DFT results

| compound | space group | system | method | remark | result | lab value |
|---|---|---|---|---|---|---|
| CrVO$_4$ (chromium(III) vanadate) | P2$_1$ | - | r2SCAN+U | - | electron effective mass for density of states calculations 2.9 m0; CB effective density of states at 300 K 1.2e+20 per cm³; energy distance to the next-lowest conduction band with the same spin orientation 0.09 eV; energy separation to the opposite-spin conduction band minimum 0.19 eV; hole effective mass m$_p$* 3.2 m0; DOS effective mass m*$_{DOS}$ (holes) 2.2 m0 | - |
| BiCoIrO$_6$ | P4$_2$nm | - | r2SCAN+U | - | net magnetic moment μ 0.00 μ_B/atom | - |
| Mg$_4$V$_2$O$_9$ | P$\bar{3}$c1 | - | DFT (r2SCAN) | - | 1D u$_{rms}$(Mg) at 298 K 0.077 Å; 1D u$_{rms}$(V) at 298 K 0.070 Å; 1D u$_{rms}$(O) at 298 K 0.075 Å | - |
| Mg$_2$Ga$_2$Se$_2$S$_3$ | P1 | - | DFT (r2SCAN) | - | net magnetic moment μ 0.00 μ_B/atom | - |
| CuPS (2$\bar{1}$$\bar{1}$1) | P3$_1$ | - | r2SCAN+rVV10 | may be polar | surface energy 0.76 J/m2 | - |
| CaMg3(CO3)4 | R32 | La on Ca's site, in the growth that favours it most | r2SCAN with HSE06 band edges | further charges may be stable | energy of formation for net charge +2 with the electron chemical potential at the VBM -2.37 eV; energy of formation for net charge +1 with the electron chemical potential at the VBM -2.90 eV; energy of formation for net charge 0 with the electron chemical potential at the VBM 2.57 eV; energy of formation for net charge -1 with the electron chemical potential at the VBM 7.98 eV | - |
| ordered YNi$_2$GeSb$_{0.5}$As$_{0.5}$ | Amm2 | - | PBEsol+DMFT | - | largest lasting magnetic moment of any d shell in the paramagnetic regime 0.041 Bohr magnetons; maximum equal-time d-shell moment 0.956 Bohr magnetons; quasiparticle mass enhancement 1/Z 1.158 | - |
| Ti3Cu | P4/mmm | - | DFT (r2SCAN) | - | imaginary part of the interband dielectric function at 3 eV 14; imaginary part of the interband dielectric function at 5 eV 6.8 | - |
| Mg$_2$IrCu | Fm$\bar{3}$m | - | DFT (r2SCAN) | - | ε$_1$ at 633 nm -13; ε$_2$ at 633 nm 15 | - |
| rock-salt LiBr | Fm-3m | - | optB88-vdW | - | G$_{iso}$ 18.5 GPa; isotropic Young's modulus 45.6 GPa; polycrystalline Poisson's ratio ν 0.231; second-order elastic constant C$_{11}$ 49.2 GPa; second-order elastic constant C$_{12}$ 17.8 GPa; second-order elastic constant C$_{13}$ 17.8 GPa | shear modulus 15.02 GPa (NaCl structure, polycrystal, 298 K, Voigt-Reuss-Hill average of single-crystal constants, from single-crystal elastic constants), Young's modulus 37.67 GPa (NaCl structure, polycrystal, 298 K, Voigt-Reuss-Hill average of single-crystal constants, from single-crystal elastic constants), Poisson's ratio 0.253 (rock salt, 295 K, Hill average of single-crystal elastic constants, ultrasonic pulse), C11 39.4 GPa (300 K), C12 18.8 GPa (rock salt, single crystal) |
| CeTl$_2$KCl$_6$ | P2$_1$/c, No. 14 | - | r2SCAN+U | - | Ce spin moment magnitude (with SOC) 0.98 Bohr magnetons; spin contribution to the total magnetic moment with SOC 0.99 μB per formula unit | - |
| BaCo12Si6 | R-3m | no spin | DFT (r2SCAN) | - | bulk elastic modulus 145 GPa | - |
| Ir$_3$P$_2$ | P$\bar{4}$m2 | - | r2SCAN+rVV10 | - | calculated bandgap 0.00 eV | - |
| ZrNbSn | I4/mmm | - | DFT (r2SCAN) | - | Zr-4d N(E$_F$) per eV per Zr atom 0.63; Nb-4d N(E$_F$) per eV per Nb atom 0.60; Sn-5s N(E$_F$) per eV per Sn atom 0.006; Sn-5p N(E$_F$) per eV per Sn atom 0.12 | - |
| Ga$_4$NAs$_2$Bi | I$\bar{4}$2m | - | hybrid DFT (HSE06) | - | atomic volume 20.9 Å^3/atom | - |
| Ca$_3$SnSe$_4$ (110) | P4/mmm | 11.8 Å thin film | DFT (PBEsol) | - | surface electron affinity (EA) 2.75 eV | - |